First-principles data

## Sr2Zn4Ge3Si [P-4m2]
DFT-r2SCAN results
E_hull: 20 meV per atom
atomization energy per atom: 2.97 eV atom⁻¹
DOS at the Fermi level: 0.20 per eV per atom
bare linear specific-heat coefficient γb: 4.8 mJ/(mol K²)
volumetric mass density: 5.70 g/cm³

## BaTi2P2O [#123]
DFT-r2SCAN results
E_hull: 46 meV per atom
atomization energy per atom: 5.35 eV atom⁻¹
DOS at the Fermi level: 0.22 per eV per atom
bare linear specific-heat coefficient γb: 3.12 mJ/(mol K²)
volumetric mass density: 4.52 g/cm³

## ordered Zr0.5Ti0.5Si [#31]
DFT-r2SCAN results
E_hull: 20 meV per atom
atomization energy per atom: 5.80 eV atom⁻¹
DOS at the Fermi level: 0.24 per eV per atom
bare linear specific-heat coefficient γb: 1.14 mJ/(mol K²)
volumetric mass density: 5.00 g/cm³

## NbPd2Pt4 [#12]
DFT-r2SCAN results
E_hull: 58 meV per atom
atomization energy per atom: 5.74 eV atom⁻¹
DOS at the Fermi level: 0.77 per eV per atom
bare linear specific-heat coefficient γb: 12.67 mJ/(mol K²)
volumetric mass density: 16.79 g/cm³
ΔEf with SOC: -0.390 eV atom⁻¹

## MoCo2 [#63]
DFT-r2SCAN results
E_hull: 177 meV per atom
atomization energy per atom: 4.85 eV atom⁻¹
DOS at the Fermi level: 0.55 per eV per atom
bare linear specific-heat coefficient γb: 3.87 mJ/(mol K²)
volumetric mass density: 9.65 g/cm³

## La2RhAg [#166]
DFT-r2SCAN results
E_hull: 63 meV per atom
atomization energy per atom: 4.54 eV atom⁻¹
DOS at the Fermi level: 0.38 per eV per atom
bare linear specific-heat coefficient γb: 3.60 mJ/(mol K²)
volumetric mass density: 7.10 g/cm³

## Au [R-3m]
DFT-r2SCAN results
E_hull: 3 meV per atom
atomization energy per atom: 3.42 eV atom⁻¹
DOS at the Fermi level: 0.29 per eV per atom
bare linear specific-heat coefficient γb: 0.67 mJ/(mol K²)
volumetric mass density: 18.62 g/cm³
ΔEf with SOC: 0.005 eV atom⁻¹
measured: Au (Fm-3m): cohesive energy = 3.83 eV per atom (with the zero-point energy taken out), Sommerfeld coefficient = 0.73 mJ/(mol K²) (ac calorimetry); Au (native gold, Fm-3m): density = 19.3 g/cm³

## NiSbO4 [#109]
r2SCAN+U results
E_hull: 67 meV per atom
DOS at the Fermi level: 0.03 per eV per atom
bare linear specific-heat coefficient γb: 0.42 mJ/(mol K²)
volumetric mass density: 6.37 g/cm³
ΔEf with SOC: -1.349 eV atom⁻¹